DFT results

| crystal | space group | system | theory | remark | result | experimental value |
|---|---|---|---|---|---|---|
| CaFeCuC | P4/nmm, no. 129 | - | r2SCAN | - | 3d-projected electron count per Fe site in the occupied bands 6.8; normalized first moment of the occupied Fe 3d projected density of states about E_F -2.54 eV; 3d-projected electron count per Cu site in the occupied bands 9.8; normalized first moment of the occupied Cu 3d projected density of states about E_F -2.92 eV; 2p-projected electron count per C site in the occupied bands 3.5; normalized first moment of the occupied C 2p projected density of states about E_F -4.52 eV | - |
| ThCl4 | I4_1/amd, no. 141 | lithium interstitial (Li_i) | r2SCAN+rVV10 with HSE06 band edges | further charges may be stable | E(1+/0) - E_VBM 4.37 eV; donor ionization energy (1+/0) 0.94 eV | - |
| Sc6YBiO12 | R-3, no. 148 | - | r2SCAN | - | lowest ω_opt(Γ) (< 0 if imaginary) 33.59 1/cm | - |
| V6O5F19 | P1 | - | r2SCAN+U+rVV10 | - | 3d-projected electron count per V site in the occupied bands 2.7; centroid of the occupied V 3d PDOS (E_VBM = 0) -4.65 eV; 2p-projected electron count per O site in the occupied bands 4.5; centroid of the occupied O 2p PDOS (E_VBM = 0) -3.34 eV; 2p-projected electron count per F site in the occupied bands 5.5; centroid of the occupied F 2p PDOS (E_VBM = 0) -3.84 eV | - |
| Ca2MgPd4Ga3 | P-4m2 | - | r2SCAN | - | Fermi-level density of states 0.41 per eV per atom | - |
| Pd3Ag | I4/mmm, no. 139 | - | r2SCAN | - | 400–700 nm absorption cross section per volume of a sphere in water in the small-particle limit 18 μm²/μm³; 700–1350 nm absorption cross section per volume of a sphere in water in the small-particle limit 3.8 μm²/μm³ | - |
| β-CeZnPO | - | 300 K | r2SCAN | - | a-axis lattice thermal conductivity of a single 100 nm grain 5.0 W/m-K; intragranular κ_lat along the b axis (grain size 100 nm) 5.0 W/m-K; grain-interior phonon thermal conductivity parallel to c at 100 nm grain size 2.5 W/m-K | - |
| KSeBr3 | P2_1/m, no. 11 | - | r2SCAN+rVV10 shifted to the HSE06 gap | - | refractive index for 589 nm light polarised at an angle of 27° to the a-axis 2.09; refractive index n_b at 589 nm 2.60; refractive index at 589 nm at 33° to the c axis 3.04 | - |
| Y2SiSe | I41/amd | - | r2SCAN | - | real part of the dielectric function at 633 nm 4.5; dielectric loss factor ε″ at 633 nm wavelength 8.9 | - |
| Pd3Se2 | R32, no. 155 | under 10 GPa | PBEsol | - | V/N 17.0 Å³ per atom | - |
| LaCuHf2N4 | Cmcm, no. 63 | antisite copper on the hafnium sublattice (CuHf), host decomposition products as atomic reservoirs | r2SCAN with HSE06 band edges | - | formation energy at the VBM for charge state -2 3.89 eV; formation energy at the VBM for charge state -3 4.75 eV | - |
| Ba2In2O5 | Ima2, no. 46 | biaxially strained by +1% in the (001) plane | r2SCAN | - | a 16.87 Å; b lattice parameter 6.197 Å; length of lattice vector c 5.934 Å; density 6.254 g/cm³; mean nearest-neighbour distance 2.223 Å; minimum first-shell distance around In 2.053 Å | Ba2In2O5 (Ima2): a = 16.754, b = 6.105, c = 5.973 Å (diffraction, on the paper's own axes) |